Simulation summary

compound & symmetry & system & theory & remark & volume [Å³ per atom] & observed \\
\hline
4H-ZnSe & P63mc & started as P63mc (form 2) & SevenNet-l3i5 (machine-learned potential) & - & 23.7 & ZnSe (F-43m): volume 22.76 Å³/atom (diffraction) \\
La$_{2}$Se$_{3}$ & P2$_{1}$/m, no. 11 & - & PBEsol & - & 31.5 & - \\
Ca$_{3}$SbN & Pm$\bar{3}$m, no. 221 & - & r²SCAN & - & 22.8 & volume 22.87 Å³/atom (diffraction) \\
PdPtBi2O8 & P2/m & - & PBEsol & - & 12.8 & - \\
Sc$_{4}$PtGa$_{3}$ & I4/mmm, no. 139 & - & r²SCAN & - & 18.3 & - \\
CsRb$_{3}$TeSe & I2$_{1}$2$_{1}$2$_{1}$, no. 24 & - & r2SCAN+D3(BJ)-ATM & - & 48.5 & - \\
KYHgS$_{3}$ & Cmcm, no. 63 & - & r2SCAN+rVV10 & - & 25.4 & - \\
LaMnRuP$_{2}$ & I$\bar{4}$m2, no. 119 & - & r²SCAN & - & 17.7 & - \\
La$_{2}$Cu$_{4}$AgAl$_{3}$ & P$\bar{4}$m2, no. 115 & - & r²SCAN & - & 19.0 & - \\
SrMg6In2 & P4/mmm & - & r²SCAN & - & 25.8 & - \\
YIn$_{2}$S$_{4}$ & Imma, no. 74 & - & r2SCAN+rVV10 & - & 24.8 & - \\
V2FePt5 & P-4m2 & - & PBEsol & doubtful & 14.0 & - \\
WOI$_{3}$ & P4$_{2}$/mnm, no. 136 & - & r2SCAN+U+rVV10 & - & 30.5 & - \\
SnSiO$_{3}$ & R$\bar{3}$, no. 148 & - & r²SCAN & - & 14.0 & - \\
La4Si2O8NF & P21 & - & r²SCAN & - & 15.0 & - \\
Na$_{2}$BrI & P4/mmm, no. 123 & - & PBEsol+D3 & - & 28.4 & - \\